Calculated properties

r²SCAN gives NbP (space group I4₁md, tetragonal) a volume at 300 K of 16.07 Å³/atom, a density at 300 K of 6.40 g/cm³, a static bulk modulus of 193 GPa, a bulk modulus at 0 K of 190 GPa, a bulk modulus at 300 K of 189 GPa and a heat capacity at constant pressure at 300 K of 43.4 J/(mol K). As measured, it has a density of 6.54 g/cm³ (β, X-ray) and a bulk modulus of 207 GPa (synchrotron XRD in a diamond anvil cell).

r²SCAN gives Hf₆Pt₇Al₁₆ (space group Fm-3m, cubic) a volume at 300 K of 16.22 Å³/atom, a density at 300 K of 10.13 g/cm³, a static bulk modulus of 160 GPa, a bulk modulus at 0 K of 157 GPa, a bulk modulus at 300 K of 154 GPa and a heat capacity at constant pressure at 300 K of 667 J/(mol K).

r2SCAN+rVV10 gives MnAl₂Te₄ (space group I-42m, tetragonal) a volume at 300 K of 31.48 Å³/atom, a density at 300 K of 4.67 g/cm³, a static bulk modulus of 34 GPa, a bulk modulus at 0 K of 34 GPa, a bulk modulus at 300 K of 33 GPa and a heat capacity at constant pressure at 300 K of 164.5 J/(mol K).

r²SCAN predicts that half-Heusler TaRuSb has a volume at 300 K of 19.53 Å³/atom, a density at 300 K of 11.44 g/cm³, a static bulk modulus of 192 GPa, a bulk modulus at 0 K of 190 GPa, a bulk modulus at 300 K of 187 GPa and a heat capacity at constant pressure at 300 K of 71.1 J/(mol K).

r²SCAN gives delta-Ni₂Al₃ a volume at 300 K of 13.67 Å³/atom, a density at 300 K of 4.82 g/cm³, a static bulk modulus of 145 GPa, a bulk modulus at 0 K of 142 GPa, a bulk modulus at 300 K of 139 GPa and a heat capacity at constant pressure at 300 K of 111.5 J/(mol K). In the lab, Ni2Al3 (P-3m1) shows a density of 4.9 g/cm³.

r²SCAN predicts that Cu4TiS4 (space group I-42m) has a volume at 300 K of 17.42 Å³/atom, a density at 300 K of 4.56 g/cm³, a static bulk modulus of 84 GPa, a bulk modulus at 0 K of 81 GPa, a bulk modulus at 300 K of 78 GPa and a heat capacity at constant pressure at 300 K of 206.1 J/(mol K).

r²SCAN gives B1 CdO a volume at 300 K of 13.21 Å³/atom, a density at 300 K of 8.07 g/cm³, a static bulk modulus of 148 GPa, a bulk modulus at 0 K of 144 GPa, a bulk modulus at 300 K of 140 GPa and a heat capacity at constant pressure at 300 K of 45.4 J/(mol K). Experimentally, CdO (Fm-3m) has a volume of 12.94 Å³/atom (diffraction), a density of 8.15 g/cm³ (293 K, crystalline), a bulk modulus of 150 GPa (powder, high-pressure X-ray diffraction) and a heat capacity of 43.4 J/(mol K) (rock-salt).

r²SCAN gives Al₆Ge₅ (space group R-3c, rhombohedral) a volume at 300 K of 20.29 Å³/atom, a density at 300 K of 3.91 g/cm³, a static bulk modulus of 74 GPa, a bulk modulus at 0 K of 72 GPa, a bulk modulus at 300 K of 71 GPa and a heat capacity at constant pressure at 300 K of 252 J/(mol K).

r²SCAN predicts that kyawthuite (BiSbO₄) has a volume at 300 K of 13.30 Å³/atom, a density at 300 K of 8.21 g/cm³, a static bulk modulus of 83 GPa, a bulk modulus at 0 K of 81 GPa, a bulk modulus at 300 K of 78 GPa and a heat capacity at constant pressure at 300 K of 116.4 J/(mol K). In the lab, BiSbO4 (C2/c) shows a volume of 12.86 Å³/atom (293 K, diffraction).

r²SCAN gives antifluorite Rh₂P a volume at 300 K of 14.04 Å³/atom, a density at 300 K of 9.34 g/cm³, a static bulk modulus of 245 GPa, a bulk modulus at 0 K of 241 GPa, a bulk modulus at 300 K of 236 GPa and a heat capacity at constant pressure at 300 K of 68.7 J/(mol K). In the lab, it shows a volume of 13.85 Å³/atom (diffraction) and a density of 9.13 g/cm³ (cubic).

r2SCAN+rVV10 gives MgCd₇Te₈ (space group F-43m, cubic) a volume at 300 K of 34.61 Å³/atom, a density at 300 K of 5.49 g/cm³, a static bulk modulus of 42 GPa, a bulk modulus at 0 K of 42 GPa, a bulk modulus at 300 K of 41 GPa and a heat capacity at constant pressure at 300 K of 389 J/(mol K).

r2SCAN+U predicts that MgV₂O₄ (space group I4₁/a, tetragonal) has a volume at 300 K of 10.80 Å³/atom, a density at 300 K of 4.18 g/cm³, a static bulk modulus of 176 GPa, a bulk modulus at 0 K of 172 GPa, a bulk modulus at 300 K of 171 GPa and a heat capacity at constant pressure at 300 K of 128.8 J/(mol K). In the lab, MgV2O4 (Fd-3m) shows a volume of 10.66 Å³/atom (diffraction). In the lab, MgV2O4 (spinel, Fd-3m) shows a density of 4.246 g/cm³ (X-ray density).

r²SCAN predicts that NbO (space group Pm-3m) has a volume at 300 K of 12.60 Å³/atom, a density at 300 K of 7.17 g/cm³, a static bulk modulus of 258 GPa, a bulk modulus at 0 K of 253 GPa, a bulk modulus at 300 K of 251 GPa and a heat capacity at constant pressure at 300 K of 41.0 J/(mol K). In experiments on it, the volume is 12.44 Å³/atom (diffraction), the density is 7.3 g/cm³ (cubic, theoretical density) and the heat capacity is 9.86 cal/(mol K) (298 K).

r²SCAN predicts that ThCr2Si2-type SmIr₂Si₂ has a volume at 300 K of 16.89 Å³/atom, a density at 300 K of 11.62 g/cm³, a static bulk modulus of 179 GPa, a bulk modulus at 0 K of 177 GPa, a bulk modulus at 300 K of 173 GPa and a heat capacity at constant pressure at 300 K of 114.0 J/(mol K).

r²SCAN gives Mg8Pt4B (space group Fd-3m) a volume at 300 K of 17.86 Å³/atom, a density at 300 K of 7.05 g/cm³, a static bulk modulus of 93 GPa, a bulk modulus at 0 K of 91 GPa, a bulk modulus at 300 K of 89 GPa and a heat capacity at constant pressure at 300 K of 302 J/(mol K).

r²SCAN predicts that FeGa₃ (space group P4₂/mnm, tetragonal) has a volume at 300 K of 15.68 Å³/atom, a density at 300 K of 7.02 g/cm³, a static bulk modulus of 117 GPa, a bulk modulus at 0 K of 115 GPa, a bulk modulus at 300 K of 113 GPa and a heat capacity at constant pressure at 300 K of 93.2 J/(mol K). Experiment gives it a volume of 16.12 Å³/atom (diffraction).

r²SCAN gives β-WB a volume at 300 K of 10.43 Å³/atom, a density at 300 K of 15.49 g/cm³, a static bulk modulus of 358 GPa, a bulk modulus at 0 K of 352 GPa, a bulk modulus at 300 K of 348 GPa and a heat capacity at constant pressure at 300 K of 38.6 J/(mol K). Experiment gives WB (Cmcm) a density of 15.73 g/cm³ (orthorhombic high-temperature form). Experiment gives WB (I41/amd) a volume of 10.27 Å³/atom (diffraction). Experiment gives WB (I41/amd) a bulk modulus of 381 GPa (powder, radial X-ray diffraction in a diamond anvil cell to 36 GPa) and a heat capacity of 33.52 J/(mol K) (298.16 K).

r²SCAN predicts that Zn₂SeS (space group P3m1, trigonal) has a volume at 300 K of 21.33 Å³/atom, a density at 300 K of 4.71 g/cm³, a static bulk modulus of 71 GPa, a bulk modulus at 0 K of 70 GPa, a bulk modulus at 300 K of 69 GPa and a heat capacity at constant pressure at 300 K of 93.2 J/(mol K).

r²SCAN gives YBO₃ (space group Cmcm, orthorhombic) a volume at 300 K of 11.03 Å³/atom, a density at 300 K of 4.45 g/cm³, a static bulk modulus of 173 GPa, a bulk modulus at 0 K of 168 GPa, a bulk modulus at 300 K of 166 GPa and a heat capacity at constant pressure at 300 K of 79.5 J/(mol K). When it is measured, the volume is 10.89 Å³/atom (diffraction). When YBO3 (monoclinic pseudo-vaterite, C2/c) is measured, the bulk modulus is 164 GPa (high-pressure powder XRD).

r²SCAN gives Sr₄PtO₆ (space group R-3c, rhombohedral) a volume at 300 K of 15.06 Å³/atom, a density at 300 K of 6.43 g/cm³, a static bulk modulus of 104 GPa, a bulk modulus at 0 K of 102 GPa, a bulk modulus at 300 K of 99 GPa and a heat capacity at constant pressure at 300 K of 235 J/(mol K). In experiments on it, the volume is 14.81 Å³/atom (diffraction).

r²SCAN predicts that rock salt BaO (space group Fm-3m, cubic) has a volume at 300 K of 21.62 Å³/atom, a density at 300 K of 5.89 g/cm³, a static bulk modulus of 76 GPa, a bulk modulus at 0 K of 74 GPa, a bulk modulus at 300 K of 72 GPa and a heat capacity at constant pressure at 300 K of 48.2 J/(mol K). When it is measured, the density is 5.992 g/cm³, the bulk modulus is 66.2 GPa (6-coordinated) and the heat capacity is 46.48 J/(mol K) (298.6 K).

r²SCAN predicts that SrSi₂O₅ (space group Cmce, orthorhombic) has a volume at 300 K of 10.39 Å³/atom, a density at 300 K of 4.47 g/cm³, a static bulk modulus of 128 GPa, a bulk modulus at 0 K of 121 GPa, a bulk modulus at 300 K of 116 GPa and a heat capacity at constant pressure at 300 K of 131.2 J/(mol K).

r²SCAN predicts that Bi₂GeO₅ (space group Cmc2₁, orthorhombic) has a volume at 300 K of 14.82 Å³/atom, a density at 300 K of 7.99 g/cm³, a static bulk modulus of 66 GPa, a bulk modulus at 0 K of 63 GPa, a bulk modulus at 300 K of 59 GPa and a heat capacity at constant pressure at 300 K of 160.8 J/(mol K). In the lab, Bi2GeO5 (Cmc21) shows a volume of 14.46 Å³/atom (diffraction).

r²SCAN predicts that SrRu₂P₂ (space group I4/mmm, tetragonal) has a volume at 300 K of 18.59 Å³/atom, a density at 300 K of 6.28 g/cm³, a static bulk modulus of 83 GPa, a bulk modulus at 0 K of 82 GPa, a bulk modulus at 300 K of 81 GPa and a heat capacity at constant pressure at 300 K of 113.0 J/(mol K).

r²SCAN gives YCuIn (space group P-62m, hexagonal) a volume at 300 K of 21.20 Å³/atom, a density at 300 K of 6.98 g/cm³, a static bulk modulus of 80 GPa, a bulk modulus at 0 K of 81 GPa, a bulk modulus at 300 K of 82 GPa and a heat capacity at constant pressure at 300 K of 75.0 J/(mol K).

r²SCAN predicts that eta-carbide W₆Co₆C has a volume at 300 K of 12.51 Å³/atom, a density at 300 K of 15.00 g/cm³, a static bulk modulus of 290 GPa, a bulk modulus at 0 K of 287 GPa, a bulk modulus at 300 K of 282 GPa and a heat capacity at constant pressure at 300 K of 303 J/(mol K).

r²SCAN gives orthorhombic perovskite CaZrO₃ a volume at 300 K of 13.04 Å³/atom, a density at 300 K of 4.57 g/cm³, a static bulk modulus of 163 GPa, a bulk modulus at 0 K of 159 GPa, a bulk modulus at 300 K of 157 GPa and a heat capacity at constant pressure at 300 K of 101.5 J/(mol K). Measurements on CaZrO3 (Pnma) find a volume of 12.87 Å³/atom (diffraction), a density of 4.621 g/cm³ (perovskite type, X-ray cell volume), a bulk modulus of 154 GPa and a heat capacity of 23.88 cal/(mol K) (298 K).

r²SCAN predicts that gamma-Y₂Si₂O₇ (space group P2₁/c, monoclinic) has a volume at 300 K of 12.97 Å³/atom, a density at 300 K of 4.03 g/cm³, a static bulk modulus of 142 GPa, a bulk modulus at 0 K of 140 GPa, a bulk modulus at 300 K of 139 GPa and a heat capacity at constant pressure at 300 K of 188 J/(mol K). In experiments on it, the density is 4.04 g/cm³ (γ, theoretical density) and the bulk modulus is 112 GPa (γ, ceramic). In experiments on Y2Si2O7 (C2/m), the volume is 12.92 Å³/atom (280 K, diffraction).

r²SCAN gives YCoGe (space group Pnma, orthorhombic) a volume at 300 K of 18.07 Å³/atom, a density at 300 K of 6.75 g/cm³, a static bulk modulus of 92 GPa, a bulk modulus at 0 K of 90 GPa, a bulk modulus at 300 K of 87 GPa and a heat capacity at constant pressure at 300 K of 73.2 J/(mol K).

r²SCAN gives GaAl₃O₆ (space group R-3, rhombohedral) a volume at 300 K of 8.88 Å³/atom, a density at 300 K of 4.61 g/cm³, a static bulk modulus of 251 GPa, a bulk modulus at 0 K of 243 GPa, a bulk modulus at 300 K of 241 GPa and a heat capacity at constant pressure at 300 K of 168 J/(mol K).

r²SCAN predicts that chalcopyrite MgSiAs₂ has a volume at 300 K of 23.55 Å³/atom, a density at 300 K of 3.57 g/cm³, a static bulk modulus of 65 GPa, a bulk modulus at 0 K of 64 GPa, a bulk modulus at 300 K of 63 GPa and a heat capacity at constant pressure at 300 K of 88.8 J/(mol K).

r2SCAN+U predicts that 9R-BaMnO₃ has a volume at 300 K of 13.16 Å³/atom, a density at 300 K of 6.06 g/cm³, a static bulk modulus of 117 GPa, a bulk modulus at 0 K of 113 GPa, a bulk modulus at 300 K of 110 GPa and a heat capacity at constant pressure at 300 K of 99.5 J/(mol K). In the lab, it shows a volume of 12.93 Å³/atom (diffraction). In the lab, BaMnO3 (β, hexagonal, P63/mmc) shows a density of 6.11 g/cm³ (X-ray density).